First-principles data

Zr4NbN4 (space group I4/m, no. 87) by DFT-r2SCAN => energy above the ground-state hull 56 meV/atom, energy of cohesion 7.05 eV per atom, total DOS at the Fermi energy 0.33 per eV per atom, band-structure Sommerfeld coefficient γ_band 7.02 mJ/(mol K²), D_calc 7.29 g/cm3
Na6ZnO4 (space group P63mc, no. 186) by r2SCAN, quasi-harmonic to first order, at constant pressure, with the electrons' part, if any => Cp(300 K) from r2SCAN 246 J/(mol K)
Sr4N2F5 (space group Immm, no. 71) by DFT-r2SCAN => energy above the ground-state hull 107 meV/atom, energy of cohesion 4.93 eV per atom, total DOS at the Fermi energy 0.15 per eV per atom, band-structure Sommerfeld coefficient γ_band 3.8 mJ/(mol K²), D_calc 4.12 g/cm3
Ta5Nb2 (space group I4/mmm) by DFT-r2SCAN => energy above the ground-state hull 6 meV/atom, energy of cohesion 7.52 eV per atom, total DOS at the Fermi energy 1.29 per eV per atom, band-structure Sommerfeld coefficient γ_band 21.28 mJ/(mol K²), D_calc 14.35 g/cm3, formation energy with SOC -0.004 eV per atom
NaC4N3 (space group P-1, no. 2) by DFT-r2SCAN => 50 K vibrational entropy 19.2 J/(mol K), 100 K vibrational entropy 56.0 J/(mol K), 200 K vibrational entropy 117.6 J/(mol K), 298 K vibrational entropy 165.6 J/(mol K), 600 K vibrational entropy 267.2 J/(mol K), 1000 K vibrational entropy 353.6 J/(mol K)
La2NbO5 (space group Pnma) by DFT-r2SCAN => energy above the ground-state hull 91 meV/atom, energy of cohesion 6.94 eV per atom, total DOS at the Fermi energy 0.17 per eV per atom, band-structure Sommerfeld coefficient γ_band 3.12 mJ/(mol K²), D_calc 5.86 g/cm3
Hf4MnCuP2 (space group Pm) by DFT-r2SCAN => energy above the ground-state hull 61 meV/atom, energy of cohesion 5.71 eV per atom, total DOS at the Fermi energy 0.39 per eV per atom, band-structure Sommerfeld coefficient γ_band 7.44 mJ/(mol K²), D_calc 11.13 g/cm3, formation energy with SOC -0.798 eV per atom
Ta5Ni4As4 (space group I4/m) by DFT-r2SCAN => energy above the ground-state hull 50 meV/atom, energy of cohesion 5.84 eV per atom, total DOS at the Fermi energy 0.39 per eV per atom, band-structure Sommerfeld coefficient γ_band 12.1 mJ/(mol K²), D_calc 12.82 g/cm3, formation energy with SOC -0.461 eV per atom
SrBi3 (space group Pm-3m, no. 221) by Eliashberg theory (on r2SCAN's linear response, with PBEsol's spin-orbit correction) => Sommerfeld coefficient γ (r2SCAN, SOC-corrected where applicable) 14.14 mJ/(mol K²), Tc (anisotropic Eliashberg, r2SCAN, any SOC correction included) 6.6 K, λ 1.86, superconducting critical temperature Tc from the isotropic Eliashberg equations 6.5 K, superconducting gap variation across the Fermi surface (r2SCAN, SOC-corrected where applicable) 18 %, clean-limit λL (r2SCAN, SOC-corrected where applicable) 65 nm [experiment: Sommerfeld coefficient = 10.24 mJ/(mol K²) (from the heat capacity, on a single crystal), superconducting temperature = 5.62 K (L1_2)]
AgSb2Se4 (space group C2/m) by r2SCAN+rVV10 => energy above the ground-state hull 35 meV/atom, energy of cohesion 3.00 eV per atom, total DOS at the Fermi energy 0.35 per eV per atom, band-structure Sommerfeld coefficient γ_band 5.74 mJ/(mol K²), D_calc 6.16 g/cm3, formation energy with SOC -0.195 eV per atom
Ag3NpBr6Cl2 (space group C2/m, no. 12) by r2SCAN+rVV10 => energy above the ground-state hull 52 meV/atom, energy of cohesion 3.13 eV per atom, total DOS at the Fermi energy 0.43 per eV per atom, band-structure Sommerfeld coefficient γ_band 12.1 mJ/(mol K²), D_calc 5.57 g/cm3, formation energy with SOC -0.966 eV per atom
PbTe3 (space group Im-3m, no. 229) by r2SCAN+rVV10 => energy above the ground-state hull 72 meV/atom, energy of cohesion 2.83 eV per atom, total DOS at the Fermi energy 0.36 per eV per atom, band-structure Sommerfeld coefficient γ_band 3.36 mJ/(mol K²), D_calc 7.38 g/cm3, formation energy with SOC -0.134 eV per atom